Calculated properties

1. monoclinic strontium calcium uranium oxide Sr2CaUO6 [P21/c]: HSE06 calculated least direct gap 4.17 eV
2. monoclinic barium actinium rhodium oxide Ba2AcRhO6 [C2/m]: HSE06 calculated least direct gap 0.97 eV
3. orthorhombic technetium phosphide TcP3 [Pnma]: HSE06 calculated least direct gap 0.94 eV, calculated band gap with spin-orbit coupling 0.91 eV
4. hexagonal zinc nickel oxide ZnNi4O8 [P63mc]: r²SCAN+U calculated least direct gap 0.34 eV
5. rhombohedral zirconium tin chloride ZrSnCl6 [R-3]: r²SCAN+rVV10 calculated least direct gap 2.53 eV, calculated band gap with spin-orbit coupling 2.40 eV
6. triclinic ZnAl2SeS3 [P1]: HSE06 calculated least direct gap 3.96 eV, calculated band gap with spin-orbit coupling 3.88 eV
7. monoclinic C12H8N2O4S2 [C2/c]: HSE06 calculated least direct gap 3.16 eV, calculated band gap with spin-orbit coupling 3.14 eV
8. monoclinic holmium gold oxide HoAuO3 [P21/m]: HSE06 (remark: 4f levels left out) calculated least direct gap 2.70 eV, calculated band gap with spin-orbit coupling 2.66 eV, calculated least direct gap with spin-orbit coupling 2.76 eV
9. orthorhombic yttrium fluoride [Cmcm]: HSE06 calculated least direct gap 9.97 eV, calculated band gap with spin-orbit coupling 9.86 eV
10. tetragonal NH4CsI2 [I41/amd]: HSE06 calculated least direct gap 4.74 eV, calculated band gap with spin-orbit coupling 4.40 eV, calculated least direct gap with spin-orbit coupling 4.40 eV
11. rhombohedral lanthanum titanium oxide La4Ti3O12 [R-3]: HSEsol calculated least direct gap 4.60 eV, density 6.55 g/cm³, energy above competing phases 7 meV/atom [experimental value: band gap 3.95 eV (powder, diffuse reflectance onset)]
12. tetragonal CeMg(PO4)2 [I-4m2]: HSE06 calculated least direct gap 3.46 eV, calculated band gap with spin-orbit coupling 3.28 eV